Simulation summary

MgCdZnO3 [No. 156] was studied in DFT (PBE), where its ΔH_f equals -1.63 eV atom⁻¹. Within r2SCAN+rVV10, Ni2SbTe2 [No. 160] is found to have a magnetic moment per atom of 0.00 μ_B/atom. Within DFT (PBEsol), MoSi3C4 [No. 156] is found to have a mean density of states in a window of roughly ±0.2 eV centred on E_F of 0.171 states/eV per atom, a Hill shear modulus of 142.5 GPa, a VRH-averaged elastic modulus E of 352.7 GPa, an elastic tensor component C11 of 443.8 GPa, an elastic tensor component C12 of 135.1 GPa and an elastic tensor component C13 of 87.24 GPa. Within r2SCAN meta-GGA, BaZnSi [No. 129] is found to have a mass per unit volume of 4.97 g/cm3, an energy above the lowest-energy combination of other phases of 57 meV atom⁻¹, a cohesive energy of the solid of 3.14 eV atom⁻¹ and a N(E_F) of 0.12 per eV per atom. Within DFT (PBEsol), RuAgCu2 [P3m1] is found to have a mean density of states in a window of roughly ±0.2 eV centred on E_F of 0.818 states/eV per atom, a Fermi-surface average of v_F of 4.202 10⁵ m/s, a Hill shear modulus of 58.79 GPa, a VRH-averaged elastic modulus E of 159.4 GPa, an elastic tensor component C11 of 293.8 GPa and an elastic tensor component C12 of 182.0 GPa. zinc platinocyanide (ZnPt(CN)4) [No. 66] was studied in r2SCAN meta-GGA, where its ΔH_f equals 0.11 eV atom⁻¹. beta-carborundum (+3% [111] uniaxial strain) was studied in DFT (PBEsol), where its v_L (polycrystal) equals 11.87 km/s, its polycrystalline shear wave velocity equals 7.604 km/s and its Debye temperature derived from elastic moduli equals 1133 K. In experiments on unstrained SiC (3C, F-43m), the Debye temperature is 1200 K (quoted as acoustic-phonon Debye temperature, approximate). In experiments on unstrained SiC (cubic, F-43m), the longitudinal speed of sound is 11.2 km/s. In experiments on unstrained SiC (phase not stated), the transverse speed of sound is 7.5 km/s (ceramic, 298 K, hot-pressed). the GaAl2P2N(1 0 0) surface [No. 44] (t_film = 3.6 Å) was studied in AM05, where its surface ionisation energy equals 5.26 eV. BaAg2As2 [I4/mmm] (on the lattice of BaPd2As2) was studied in DFT (PBEsol), where its average nearest-neighbor distance equals 2.704 angstrom and its average distance from the Ag site to its 4 nearest neighbors equals 2.612 angstrom. SrAuGa2Si [No. 107] was studied in r2SCAN meta-GGA, where its mass per unit volume equals 7.32 g/cm3, its cohesive energy of the solid equals 3.65 eV atom⁻¹ and its N(E_F) equals 0.29 per eV per atom. Within a Pourbaix diagram (r2SCAN+rVV10, with tabulated energies of ions and oxides), Mg11Bi8 [No. 164] (pH: 7) is found to have an aqueous decomposition free energy ΔG_pbx at 0 V and pH 7 of 2.21 eV atom⁻¹, a mole fraction of constituent elements other than O and H leached or evolved as gas at 0 V, pH 7 of 58 % and a Pilling–Bedworth ratio for the O-containing solids formed at pH 7 and 0 V of 0.0. spinel magnesium scandium selenide [No. 227] was studied in diffusion Monte Carlo on cohesion (with LDA's fixed nodes, against r2SCAN+rVV10), where its DMC correction to the cohesive energy equals -0.25 eV atom⁻¹. Within r2SCAN meta-GGA, Ni3Pb [Pm-3m] (remark: doubtful: the average over energy may be far from the value at the Fermi level itself, and can even change the other way) is found to have a mean density of states in a window of roughly ±0.2 eV centred on E_F of 0.666 states/eV per atom and a Fermi-surface average of v_F of 1.419 10⁵ m/s. Within DFT (PBE), Sb substituting for Ge (site 2 of 3) in Ge3Si3N8 [Pm] (1 in 6) is found to have a net spin magnetization integrated over the cell of 0.957 Bohr magnetons and a highest spin moment of any atom of 0.175 Bohr magnetons. Within DFT (PBE), In2BP3 [I-4m2] (remark: doubtful: the gap is so narrow that the bands may be inverted) is found to have a m_h* (harmonic average over directions) of 0.140 m_e. SrCa2MgSn2 [No. 122] was studied in HSE06 hybrid DFT, where its theoretical E_g (direct) equals 1.15 eV.